First-principles data

CdPbGePAs (P1) | r2SCAN+SOC | volume 25.0 Å³ per atom
Nb2AuB2 (Cmmm) | r2SCAN | volume 12.7 Å³ per atom
CsCl-type RhIn (Pm-3m) | HSE06 | volume 16.3 Å³ per atom [measured: volume = 16.32 Å³/atom (diffraction)]
cubic Laves phase YbCo2 | r2SCAN | volume 14.9 Å³ per atom [measured: volume = 15.04 Å³/atom (diffraction)]
Ca2Ru0.5Sb1.5O7 (Fd-3m), configurationally random alloy | r2SCAN | volume 12.5 Å³ per atom
TiAl2Si (I4/mmm) | SevenNet-l3i5 (machine-learned potential) | volume 15.1 Å³ per atom
HoBi(AsO4)2 (I-4m2) | HSE06 | volume 13.6 Å³ per atom
Ti4Ru3Cu3 (P2/m) | r2SCAN | volume 13.9 Å³ per atom
MgGeP2 (I-42d) | SCAN | volume 21.9 Å³ per atom
HgxZn1−xTe (x = 0.371) (F-43m), configurationally random alloy | r2SCAN+rVV10 | volume 30.4 Å³ per atom
La2Zr3Si4 (P21/c) | r2SCAN | volume 21.8 Å³ per atom
LiLa2AuO2S2 (P-4m2) | r2SCAN | volume 18.0 Å³ per atom
MgZn3Se4 (Cm) | PET-OMat-S (machine-learned potential) | volume 24.5 Å³ per atom
K2PbCl6 (P-3m1) | HISS+SOC | volume 30.6 Å³ per atom
Hf3CTe (Cmcm) | r2SCAN | volume 18.1 Å³ per atom
Sr2Zn3Ga4Pb (P-4m2) | r2SCAN | volume 21.9 Å³ per atom